formula, space group, case, experimental value, theory, volume per atom [Å³/atom]
monoclinic Mg₂Hg₂STe₃, Cm, -, -, DFT (PBEsol), 31.4
wurtzite CdS, P63mc, +3% biaxial strain in the (0001) plane, unstrained CdS (P63mc): volume = 25.12 Å³/atom (diffraction), DFT (PBEsol), 25.4
VRhSb, F-43m, at 2.5 GPa, -, DFT (LDA), 17.4
orthorhombic Pt₃Zn₂Al, Cmmm, -, -, DFT (r2SCAN), 14.2
In3N, R3m, -, -, DFT (r2SCAN), 21.4
cubic Gd₂MgTl, Fm-3m, -, -, DFT (r2SCAN), 27.5
monoclinic BaTe₃O₇, P2₁/c, -, "volume = 16.41 Å³/atom (293 K, diffraction)", hybrid DFT (HSE06), 16.9
monoclinic RbMgVBr₆, C2, -, -, r2SCAN+U+rVV10, 32.9
monoclinic Sc₅CuSe₅S₃, Cm, -, -, DFT (r2SCAN), 23.1
Ca5Ag4, P21/c, -, -, DFT (r2SCAN), 28.0
Ag2Be2F7, C2/m, -, -, DFT (r2SCAN), 12.8
Sr2SBr2, P-3m1, -, -, r2SCAN+rVV10, 32.3
monoclinic Sc₆SiAs₂Te₃, C2/m, -, -, DFT (r2SCAN), 23.0
orthorhombic zinc sulphide, Pnnm, -, "ZnS (4-layer polytype, P63mc): volume = 19.81 Å³/atom (diffraction)", r2SCAN+rVV10, 20.2
TiNbSn2As2, P4mm, -, -, DFT (r2SCAN), 19.9
Na2SnBr6, P-31m, -, -, r2SCAN+rVV10, 30.9
orthorhombic Ba₂InSn₃, Fmmm, -, -, DFT (r2SCAN), 35.9
monoclinic Nb₄CN₂, C2/m, -, -, DFT (r2SCAN), 12.2
Rb2LiIrO6, Fm-3m, -, -, DFT (r2SCAN), 13.8
tetragonal NiPt₃, P4/nmm, -, -, PET-OMat-S (machine-learned potential), 14.4
tetragonal strontium orthosilicate, I4/mmm, -, -, DFT (PBEsol), 11.9
orthorhombic Mn₃Ir₄Ga, Pmmm, -, -, DFT (r2SCAN), 13.9
rhombohedral Ge₂Si₂C, R3m, -, -, DFT (PBEsol), 16.7
triclinic CuNi₂SbO₆, P1, -, -, r2SCAN+U, 10.3